{"formula": "cubic Ru₆Zr₂B", "sg": "Fm3̄m", "xc": "r²SCAN", "Vzz(Zr) [×10²¹ V/m²]": 0.00, "Vzz(Ru) [×10²¹ V/m²]": -7.24, "asymmetry parameter η of the Ru EFG tensor": 0.00, "magnitude of e²qQ/h at the Ru site [MHz]": 80.5, "highest-frequency Ru NQR line [MHz]": 24.1, "Vzz(B) [×10²¹ V/m²]": 0.00}
{"formula": "triclinic PtC₆N₄H₁₂Cl₂", "sg": "P1̄", "xc": "r²SCAN + spin-orbit coupling", "band gap Eg including spin-orbit coupling (r2SCAN) [eV]": 3.00}
{"formula": "cubic PbLa₃C", "sg": "Pm3̄m", "xc": "r²SCAN", "Vzz(La) [×10²¹ V/m²]": -36.2, "asymmetry parameter η of the La EFG tensor": 0.00, "magnitude of e²qQ/h at the La site [MHz]": 180, "highest-frequency La NQR line [MHz]": 38.6, "Vzz(Pb) [×10²¹ V/m²]": 0.00, "Vzz(C) [×10²¹ V/m²]": 0.00}
{"formula": "orthorhombic Fe₂ZnS₄", "sg": "Pmn2₁", "xc": "r²SCAN", "crystallographic density Dx [g/cm³]": 3.49, "energy above the lowest-energy combination of other phases [meV atom⁻¹]": 56, "energy of cohesion [eV per atom]": 3.85}
{"formula": "monoclinic LaCO", "sg": "C2/m", "xc": "r²SCAN", "elastic stiffness constant C46 [GPa]": 8.5}
{"formula": "Zn3BeTe4", "sg": "P-43m", "case": "at 600 K", "xc": "r²SCAN+rVV10", "κL [W m⁻¹ K⁻¹]": 7.1, "lattice thermal conductivity κ_pure of isotopically pure material [W m⁻¹ K⁻¹]": 7.3, "lattice thermal conductivity including grain-boundary scattering (100 nm grains) [W m⁻¹ K⁻¹]": 3.7, "thermal diffusivity α (lattice only) [mm²/s]": 4.7, "constant-volume heat capacity [MJ/(m³ K)]": 1.53, "mode-heat-capacity-weighted average anharmonic linewidth as a percentage of frequency": 2.1}
{"formula": "tetragonal In₂AuNi₅", "sg": "I4/mmm", "xc": "GGA-PBEsol", "remark": "without LO-TO splitting", "highest-frequency Γ mode without LO–TO splitting [1/cm]": 260}
{"formula": "monoclinic Sr(IO₃)₂·H₂O", "sg": "C2/c", "xc": "r²SCAN", "band center of the strongest IR absorption [1/cm]": 3588, "absolute infrared intensity of the most intense band [km/mol]": 1496, "infrared intensity sum [km/mol]": 6997, "ωLO,max [1/cm]": 3606}
{"formula": "tetragonal Cu₂SrSb₂", "sg": "P4/nmm", "case": "inner-shell 3d electrons of Sr atoms, reference: strontium, in space group 225", "xc": "r²SCAN", "binding energy below the Fermi energy [eV]": 133.62, "shift in binding energy [eV]": -0.58, "initial-state contribution to the binding energy shift [eV]": -0.94, "final-state relaxation component of ΔBE [eV]": 0.36}
{"formula": "monoclinic Zr₄N₅", "sg": "C2/m", "xc": "r²SCAN", "unscreened free-carrier plasma energy ħω_p [eV]": 2.76, "smallest principal value of unscreened ħω_p [eV]": 1.75, "first (lowest) plasmon energy [eV]": 14.90, "total solar absorptance of an opaque surface [%]": 65, "luminous transmittance T_lum for a 10 nm thin film [%]": 83, "hyperbolic spectral bandwidth Δ(ħω) [eV]": 0.33}
{"formula": "monoclinic Cu₄Ge₂SeSTe₄", "sg": "Cm", "xc": "DFT-LDA", "N(E) within ~0.4 eV of EF [states/eV per atom]": 0.307}
{"formula": "hexagonal trititanium aluminide", "sg": "P6₃/mmc", "case": "-1% biaxial strain in the (11-20) plane", "xc": "r²SCAN", "volume per atom [Å³/atom]": 16, "observed": "unstrained Ti3Al (P63/mmc): volume 16.72 Å³/atom (300 K, diffraction)"}
{"formula": "Mg2HgZnS4", "sg": "I-42m", "xc": "r²SCAN", "elastic stiffness constant C11 [GPa]": 82.0, "elastic stiffness constant C12 [GPa]": 56.2, "elastic stiffness constant C13 [GPa]": 54.5, "elastic stiffness constant C33 [GPa]": 77.1, "elastic stiffness constant C44 [GPa]": 31.6, "elastic stiffness constant C66 [GPa]": 33.3}
{"formula": "NaCaBe2(BO3)2F", "sg": "Cc", "xc": "r²SCAN", "largest electro-optic tensor element rij [pm/V]": 1.14, "maximum n³r [pm/V]": 4.74, "highest n³r normalized by the relative permittivity in the field direction [pm/V]": 0.60}
{"formula": "orthorhombic AlGa₄Y₂BN₈", "sg": "Amm2", "xc": "r²SCAN", "CBM effective mass [m₀]": 0.25}
{"formula": "hexagonal Pd₅Ba(303̄1) surface", "sg": "P6/mmm", "xc": "r²SCAN", "E_vac − EF [eV]": 3.8}